Experimental results

## Ta5Si3 (I4/mcm, 32 atoms per cell, experimental value quoted from Parthé et al. 1955)
Experimental results
unit cell volume: 501 Å³

## Sm9Ga4 (I4/m, Z = 2, diffraction)
Experimental results
unit cell volume: 724 Å³

## YbIn5Ir (P4/mmm, Z = 1, diffraction)
Experimental results
unit cell volume: 158 Å³

## NiSe (NiAs type (β), P63/mmc, Z = 2, 293 K, Ni-rich phase boundary, cooled from 550 °C, X-ray powder diffraction)
Experimental results
unit cell volume: 62 Å³

## ErMo6S8 (rhombohedral, R-3, 45 atoms per cell, hexagonal axes)
Experimental results
unit cell volume: 804 Å³

## Li3NbO4 (I23, 64 atoms per cell, diffraction)
Experimental results
unit cell volume: 599 Å³

## GaSe (R3m, hexagonal axes, Z = 6)
Experimental results
unit cell volume: 292 Å³

## BaBi2Nb2O9 (tetragonal Aurivillius (n=2), I4/mmm, 28 atoms per cell, ceramic, 300 K, powder XRD)
Experimental results
unit cell volume: 398 Å³

## Li2B4O7 (tetragonal, I41cd, Z = 8)
Experimental results
unit cell volume: 920 Å³

## AgAsS2 (C2/c, Z = 24, diffraction)
Experimental results
unit cell volume: 2000 Å³

## Cs4Mg3CaF12 (R-3m, hexagonal axes, 60 atoms per cell, single crystal, 296 K, single-crystal X-ray diffraction)
Experimental results
unit cell volume: 999 Å³

## PdPb2 (CuAl2 type, I4/mcm, 12 atoms per cell, X-ray diffraction)
Experimental results
unit cell volume: 274 Å³

## Pr4Si3S12 (rhombohedral, R3c, hexagonal axes, 114 atoms per cell)
Experimental results
unit cell volume: 2510 Å³

## U2N3 (Ia-3, Z = 16, diffraction)
Experimental results
unit cell volume: 1220 Å³

## Rh2Si (Pnma, 12 atoms per cell, X-ray diffraction)
Experimental results
unit cell volume: 157 Å³

## BaLuFeCuO5 (alloy, P4mm, Z = 1, powder XRD)
Experimental results
unit cell volume: 113 Å³

## PrSF (P4/nmm, 6 atoms per cell, diffraction)
Experimental results
unit cell volume: 108 Å³

## CoCu2B2O6 (P21/c, Z = 4, diffraction)
Experimental results
unit cell volume: 436 Å³

## Fe3C (Pnma, 16 atoms per cell, diffraction)
Experimental results
unit cell volume: 154 Å³

## ScF3 (Pm-3m, 4 atoms per cell, single crystal, 300 K, synchrotron X-ray diffraction)
Experimental results
unit cell volume: 65 Å³

## Cs2SnBr6 (K2PtCl6 type, Fm-3m, 36 atoms per cell)
Experimental results
unit cell volume: 1250 Å³

## ErBiW2O9 (Pnma, 52 atoms per cell, 293 K, diffraction)
Experimental results
unit cell volume: 717 Å³

## C8H8O5 (P-1, 42 atoms per cell, 100 K, diffraction)
Experimental results
unit cell volume: 410 Å³

## InTeBr (P21/c, 12 atoms per cell, diffraction)
Experimental results
unit cell volume: 412 Å³